formula	space group	case	functional	result	expt.
SnSbTe2Cl	R3m	-	r²SCAN+rVV10	theoretical band gap 1.0 eV	-
cubic LuRh$_{2}$	No. 227	cell parameters taken from LuNi$_{2}$	DFT-PBEsol	average nearest-neighbor distance 2.606 Å; average distance from the Rh site to its 6 nearest neighbors 2.464 Å	-
orthorhombic Mn$_{2}$NiSi$_{6}$	No. 65	-	DFT-r2SCAN	formation energy per atom -0.2 eV per atom	-
H2N–Si(NH)–CH2–Si–F dimers at +0.5% strain	-	-	VASP (PBE, initial state)	left-atom Si 2p BE shift 0.09 eV; ΔBE(Si 2p, right atom) 0.81 eV	-
cubic Rh$_{2}$HfSn	No. 225	-	DFT-r2SCAN	net spin moment 0.0 μB per atom	-
hexagonal CaNi$_{2}$Si	No. 194	-	DFT-PBE	ρ$_{calc}$ 4.51 g/cm3; decomposition energy (negative if stable) -45 meV/atom; atomisation energy per atom 4.54 eV per atom; total density of states (TDOS) at E$_{F}$ 0.59 per eV per atom	-
monoclinic TiSnS$_{4}$	No. 10	2D slab, 1 layer thick	PBE+D3(BJ)	cleavage energy E$_{cl}$ 0.4 J m⁻²	-
cubic K$_{2}$TeBr$_{6}$	No. 225	-	r²SCAN+rVV10	theoretical band gap 2.0 eV	K2TeBr6 (P21/c): optical gap = 2.17 eV (optical)
orthorhombic GaAsH$_{2}$Br$_{2}$	No. 20	-	DFT-r2SCAN	ω$_{max}$(Γ) without LO-TO splitting 2280 cm⁻¹; position of the strongest Raman peak between 120 and 400 cm⁻¹ 162 cm⁻¹; Raman scattering efficiency of the strongest peak in the 120–400 cm⁻¹ range 442.6 10⁻⁹ per cm and steradian; total Raman scattering efficiency in the 120–400 cm⁻¹ range (excluding LO modes) 705.3 10⁻⁹ per cm and steradian; Raman area ratio A$_{peak}$/A$_{total}$ (strongest peak within 120–400 cm⁻¹ over full spectrum) 21 %	-
RbMoO3F	Cm	-	DFT-HSE06	theoretical lowest direct bandgap 4.57 eV	-
ZrNi2Sn	Fm-3m	-	DFT (LDA)	average volume per atom 15 Å3/atom	volume = 15.38 Å³/atom (diffraction)
LiBaAlAs2	I-4m2	-	DFT-r2SCAN	formation energy per atom -1.1 eV per atom	-